DFT results

Ga$_4$Zn$_3$CuY$_2$ (space group P$\bar{4}$m2) / r2SCAN / imaginary part of the dielectric constant due to interband transitions at 3 eV: 17 / imaginary part of the dielectric constant due to interband transitions at 5 eV: 8.5
GaCu$_6$Sc$_{12}$ (space group Im$\bar{3}$) / r2SCAN / Sc 3d projected DOS at the Fermi level (states/eV per Sc atom): 0.56 / Cu 3d projected DOS at the Fermi level (states/eV per Cu atom): 0.072 / Ga 4s projected DOS at the Fermi level (states/eV per Ga atom): 0.010 / Ga 4p projected DOS at the Fermi level (states/eV per Ga atom): 0.13
CuAgGeSe$_3$ (space group Cc), temperature: 300 K / r2SCAN / phonon frequency below which 50% of the heat is carried: 23 cm^-1 / phonon frequency below which 90% of the heat is carried: 77 cm^-1
Th3P4-type Gd$_3$S$_4$ / r2SCAN / crystal density: 6.72 g cm⁻³
Sc2NiRu (space group P4/mmm) / r2SCAN / shear modulus: 65.1 GPa / Young's modulus E: 168 GPa / Poisson coefficient: 0.29 / crystal density: 6.51 g cm⁻³ / bulk modulus (K): 136 GPa / A$_U$: 0.08
NiSrGe$_3$ (space group I4mm) / r2SCAN / reflectivity for light of wavelength 450 nm: 53 % / reflectivity for light of wavelength 550 nm: 55 % / reflectivity for light of wavelength 633 nm: 52 % / reflectivity for light of wavelength 650 nm: 52 %
CsCr2ZrO8 (space group P-3m1) / HSE06 / magnitude of the largest Cr magnetic moment within atomic spheres: 0.65 Bohr magnetons
Ag$_2$YSr (space group P4/mmm) / PBEsol+SOC / theoretical bandgap energy: 0.0 eV
Mo$_2$VTiO$_{10}$ (space group P4), Ta-on-Mo substitution (Ta$_{\mathrm{Mo}}$), site fraction 1/4 / HSE06 / theoretical maximum bandgap in the neighbourhood of the Fermi energy: 1.522 eV / theoretical gap between the highest occupied and lowest unoccupied levels: 0.000 eV / net μ$_{spin}$ per cell: 1 Bohr magnetons / maximum site-projected spin moment: 0.527 Bohr magnetons
Ir$_2$WNb (space group Pmmm) / RPA@r2SCAN / formation enthalpy: -0.4 eV atom⁻¹
GaZnIrSr (space group R3m) / PET-OMat-S (machine-learned potential) / volume: 23 Å^3/atom
MoO$_3$ (space group R3c) / r2SCAN (remark: signs depend on the cell's orientation) / nonlinear optical coefficient d$_{33}$: 31.7 pm/V / nonlinear optical coefficient d$_{31}$: 26.3 pm/V / nonlinear optical coefficient d$_{22}$: 15.0 pm/V
C16H20N2O (space group C2) / r2SCAN+rVV10 / CBM effective mass: 2.80 m₀
Pt$_3$ZrCa$_2$Ge$_4$ (space group P$\bar{4}$m2), As-on-Ge substitution (As$_{\mathrm{Ge}}$) (site 2 of 3), 25% As substitution / LDA / density of states within about 0.4 eV of the Fermi energy: 0.443 states/eV per atom
NiTaCs$_2$S$_4$ (space group Fddd) / r2SCAN+rVV10 / theoretical min. direct gap: 0.70 eV / theoretical E$_g$^SOC: 0.69 eV
PdRh$_8$Y$_3$ (space group R3m) / r2SCAN / EFG V$_{zz}$ (Pd): 1.31 ×10²¹ V/m² / electric field gradient asymmetry η at the palladium nucleus: 0.00 / absolute value of eQV_zz/h at the palladium nucleus: 20.8 MHz / highest-frequency Pd NQR line: 6.25 MHz
orthorhombic Nb$_2$B$_3$ (010) contact to tetragonal HfSiO$_4$ (100) / r2SCAN+rVV10 with HSE06 band edges (remark: this method failed a lab check: a barrier's change between two metals on one substrate) / electron barrier height: 1.99 eV / hole barrier height: 5.30 eV
CuCr$_3$P$_4$O$_{16}$ (space group Pm) / r2SCAN+U (remark: without LO-TO splitting) / highest phonon wavenumber at q = 0 (without LO–TO splitting): 1150 cm^-1
Rb6OBr4 (space group R-3c) / HSE06 / theoretical min. direct gap: 2.86 eV / theoretical E$_g$^SOC: 2.86 eV
Bi$_4$Ga$_2$Ba$_3$ (space group C2/c) / r2SCAN+rVV10 / m$_e$* along b: 0.19 m₀ / m$_e$* at 8° from c: 0.32 m₀ / electron mass in a direction 8° away from the perpendicular to the b–c plane: 0.87 m₀
2H-TaSe2 (space group P63/mmc) / r2SCAN+rVV10 / volume: 22 Å^3/atom [measured: volume = 21.58 Å³/atom (diffraction)]
anatase (TiO$_2$), interstitial P atom (P$_{\mathrm{i}}$) / DD-RSH-CAM / zero-phonon line energy E$_{ZPL}$ for capture of a hole by the defect with charge +4: 3.78 eV / E$_{rel}$ (h⁺ capture at q = +4): 1.18 eV / average vibrational quantum for hole capture by a center of charge +4: 89 meV / lower-bound estimate of the Huang–Rhys parameter S for hole trapping in charge state +4: 13.3 / classical barrier ΔE$_b$ for non-radiative hole capture in the +4 charge state: 1.43 eV / photoluminescence peak energy for radiative recombination of a valence-band hole with the defect in charge state +4: 2.60 eV
NbZr$_2$Ge$_2$ (space group Cmmm) / r2SCAN / formation enthalpy: -0.8 eV atom⁻¹
KGa4AlSnP6 (space group P3m1), (11-21) surface / r2SCAN (remark: may be polar) / surface formation energy: 0.9 J/m^2
Tl3La3HfS8 (space group R-3m) / r2SCAN+rVV10 / nearest-neighbour Hf–S distance: 2.59 angstrom / nearest-neighbour La–S distance: 2.85 angstrom / nearest-neighbour Tl–S distance: 3.21 angstrom
MgIn2Te4 (space group I-4) / r2SCAN+rVV10 and r2SCAN / elastic modulus c$_{11}$: 37.5 GPa / elastic modulus c$_{12}$: 20.6 GPa / elastic modulus c$_{13}$: 22.8 GPa / elastic modulus c$_{33}$: 41.3 GPa / elastic modulus c$_{44}$: 20.8 GPa / elastic modulus c$_{66}$: 19.9 GPa
Ba4Ga6O12S (space group I-43m) / r2SCAN / barium phonon band centre: 92 cm^-1 / gallium phonon band centre: 258 cm^-1 / oxygen phonon band centre: 428 cm^-1 / sulfur phonon band centre: 166 cm^-1
AgCs$_2$P (space group Cmcm) / HSE06 / theoretical min. direct gap: 1.58 eV / theoretical E$_g$^SOC: 1.57 eV
Cu$_2$Ni$_2$La$_3$Ge$_2$Si$_2$ (space group Immm) / r2SCAN / Re(ε) at 633 nm: 2.0 / dielectric loss factor ε″ at 633 nm wavelength: 13
tetragonal MgGeAs$_2$ (110) with a tetragonal CdGeAs$_2$ (110) overlayer / HSE06 (remark: not checked against measurements) / valence band lineup (CdGeAs$_2$ measured from MgGeAs$_2$): 0.35 eV / conduction band lineup (CdGeAs$_2$ measured from MgGeAs$_2$): -0.72 eV
LiO$_2$ (space group Pbca), (001)-oriented surface, 11.0 Å thin film / LDA / surface EA: 4.8 eV
Zn(BF4)F (space group C2/c) / r2SCAN+rVV10 / shear modulus: 20 GPa / Young's modulus E: 52 GPa